DFT-r2SCAN run on TiMnAu4 (space group P4/mmm) finished: ΔE_hull = 16 meV/atom, atomisation energy per atom = 3.98 eV/atom, DOS at the Fermi level = 0.43 per eV per atom, γ_band = 6.06 mJ/(mol K²), density ρ = 14.59 g/cm³, heat of formation with spin-orbit effects included = -0.401 eV/atom
DFT-r2SCAN run on trigonal iron silicide Fe2Si (space group P-3m1) finished: ΔE_hull = 28 meV/atom, atomisation energy per atom = 4.87 eV/atom, DOS at the Fermi level = 0.27 per eV per atom, γ_band = 1.89 mJ/(mol K²), density ρ = 7.33 g/cm³; vs experiment: Fe2Si (phase not stated): density 7 g/cm³
DFT-r2SCAN run on monoclinic Pd-Pt-Au compound Pd6PtAu2 (space group C2/m) finished: ΔE_hull = 16 meV/atom, atomisation energy per atom = 4.17 eV/atom, DOS at the Fermi level = 1.11 per eV per atom, γ_band = 23.49 mJ/(mol K²), density ρ = 14.58 g/cm³, heat of formation with spin-orbit effects included = -0.055 eV/atom
DFT-r2SCAN run on monoclinic titanium copper silicide Ti4CuSi4 (space group C2/m) finished: ΔE_hull = 12 meV/atom, atomisation energy per atom = 5.30 eV/atom, DOS at the Fermi level = 0.45 per eV per atom, γ_band = 9.54 mJ/(mol K²), density ρ = 4.68 g/cm³
r2SCAN+rVV10 run on monoclinic potassium indium arsenide K2InAs2 (space group C2/m) finished: ΔE_hull = 58 meV/atom, atomisation energy per atom = 2.66 eV/atom, DOS at the Fermi level = 0.17 per eV per atom, γ_band = 2.05 mJ/(mol K²), density ρ = 3.85 g/cm³
DFT-r2SCAN run on skutterudite LaOs4P12 finished: ΔE_hull = 0.0 meV/atom, atomisation energy per atom = 5.24 eV/atom, DOS at the Fermi level = 0.30 per eV per atom, γ_band = 11.9 mJ/(mol K²), density ρ = 7.91 g/cm³, heat of formation with spin-orbit effects included = -0.701 eV/atom; vs experiment: Sommerfeld coefficient 20.1 mJ/(mol K²) (at low temperatures, from the heat capacity, on a polycrystal)
DFT-r2SCAN run on tetragonal Ti-Mo-Co compound Ti2MoCo (space group P4/mmm) finished: ΔE_hull = 62 meV/atom, atomisation energy per atom = 5.13 eV/atom, DOS at the Fermi level = 0.68 per eV per atom, γ_band = 6.36 mJ/(mol K²), density ρ = 7.22 g/cm³
DFT-r2SCAN run on hexagonal Mo-Ru compound MoRu7 (space group P-6m2) finished: ΔE_hull = 0.0 meV/atom, atomisation energy per atom = 6.25 eV/atom, DOS at the Fermi level = 0.75 per eV per atom, γ_band = 14.08 mJ/(mol K²), density ρ = 12.15 g/cm³
DFT-r2SCAN run on orthorhombic Ti-V-Ir compound Ti4VIr3 (space group Pmmm) finished: ΔE_hull = 42 meV/atom, atomisation energy per atom = 6.39 eV/atom, DOS at the Fermi level = 0.52 per eV per atom, γ_band = 9.92 mJ/(mol K²), density ρ = 11.55 g/cm³, heat of formation with spin-orbit effects included = -0.794 eV/atom
DFT-r2SCAN run on orthorhombic Ti-Mn-Co compound Ti5MnCo6 (space group Cmmm) finished: ΔE_hull = 3 meV/atom, atomisation energy per atom = 4.99 eV/atom, DOS at the Fermi level = 0.46 per eV per atom, γ_band = 13.0 mJ/(mol K²), density ρ = 6.85 g/cm³
DFT-r2SCAN run on YPd5Ga2 (space group Immm) finished: ΔE_hull = 95 meV/atom, atomisation energy per atom = 4.49 eV/atom, DOS at the Fermi level = 0.42 per eV per atom, γ_band = 8.00 mJ/(mol K²), density ρ = 9.27 g/cm³
DFT-r2SCAN run on orthorhombic calcium yttrium sulfide CaY3S4 (space group Pmmm) finished: ΔE_hull = 9 meV/atom, atomisation energy per atom = 5.59 eV/atom, DOS at the Fermi level = 0.35 per eV per atom, γ_band = 6.72 mJ/(mol K²), density ρ = 4.21 g/cm³